DFT results

When tetragonal FeRuRh2 [P4/mmm, no. 123] is calculated with DFT-r2SCAN, the incompressibility is 256 GPa. We ran DFT-r2SCAN on rhombohedral Sr2Pd6Si [R-3m, no. 166] and found that its mean net atomic charge of Sr from Bader analysis is 1.36 e, its mean net atomic charge of Pd from Bader analysis is -0.59 e and its mean net atomic charge of Si from Bader analysis is 0.80 e. When orthorhombic BaRuF5 [P212121, no. 19] (double counting: following, bands: pbesol, kelvin: 600) is calculated with PBEsol+DMFT at 600 K, paramagnetic, the E_g (DMFT, paramagnetic) is 1.9 eV, the max. long-lived local moment m_z (DMFT, PM phase) is 0.96 μB and the maximum DMFT instantaneous local moment √⟨m_z²⟩ is 1.23 μB. We ran r²SCAN+rVV10 on neptunium-237 Mössbauer spectra of monoclinic Cs2MgNp2Se6 [C2/m, no. 12] and found that its isomer shift (IS) at the Np site relative to NpAl2 is 0.00 mm/s. We ran r²SCAN+rVV10 with HSE06 band edges on Ag(100) deposited on BeO(11-20), fit 2 (remark: this method failed a lab check: a barrier's change between two metals on one substrate) and found that its Schottky barrier Φ_n is 4.63 eV and its Schottky barrier Φ_p is 4.97 eV. When orthorhombic TlPbPS4 [Pnma, no. 62] is calculated with r²SCAN+rVV10, the average volume per atom is 25.0 Å³ per atom. As measured, TlPbPS4 (Pnma) has a volume of 25.05 Å³/atom (293 K, diffraction). We ran DFT-r2SCAN on tetragonal RhPdSb [P4/nmm, no. 129] and found that its 5p orbital population per Sb atom (occupied states) is 3.2 and its normalized first moment of the occupied Sb 5p projected density of states about E_F is -4.38 eV. When the Ga2AsP(112) [zincblende (110)]/SiC(110) (F-43m) interface is calculated with r²SCAN+rVV10, the work per unit area to separate the interface into two free surfaces is 2.34 J/m², the shortest distance across the interface is 1.98 Å and the interface dipole is -0.439 eV. When tetragonal Tl2TiI2Br4 [I4/mmm, no. 139] is calculated with DFT-r2SCAN, the r2SCAN E_g w/o SOC is 1.20 eV. We ran DFT-PBEsol on cubic ordered MgS0.25Se0.75 [Pm-3m, no. 221] (-1.5% uniaxial strain along [001]) and found that its lowest ω_opt(Γ) (< 0 if imaginary) is 76.76 1/cm, its mean high-frequency relative permittivity is 6.384 and its n_∞ (orientational average) is 2.527. When orthorhombic LiSr2Si3 [Fddd, no. 70] is calculated with DFT-r2SCAN, the imaginary part of the dielectric constant due to interband transitions at 3 eV is 13 and the imaginary part of the dielectric constant due to interband transitions at 5 eV is 7.1. When tetragonal LaOI [P4/nmm, no. 129] is calculated with r²SCAN+rVV10, the energy per unit area required to peel a layer from the bulk is 16.2 meV/Å^2, the layer exfoliation energy (ΔE_exf) is 47 meV per atom, the ionisation energy I of the free-standing layer is 6.89 eV and the monolayer electron affinity χ is 2.97 eV. We ran rVV10 on a sheet of ZrSnS2Te2 [Pm] (2 layers) (remark: doubtful) and found that its cleavage energy is 0.36 J/m². When tetragonal AgZn8Ga5 [I-4, no. 82] is calculated with DFT-r2SCAN, the unscreened plasma energy of the conduction electrons is 4.42 eV, the lowest bare plasma energy over all polarisations is 4.31 eV, the lowest plasmon energy is 12.82 eV, the −ε′/ε″ (633 nm) is 0.84, the total solar absorptance of an opaque surface is 23 % and the T_vis of a 10 nm film is 11 %. We ran DFT-r2SCAN on tetragonal Zr5GeSb2 [I4/mcm, no. 140] and found that its resistivity–mean free path product along the worst axis is 33.8 ×10⁻¹⁶ Ω m². We ran DFT-HSE06 on a randomly mixed alloy of Co0.25Zn0.75TiO3 [R-3, no. 148] and found that its calculated energy gap is 3.78 eV.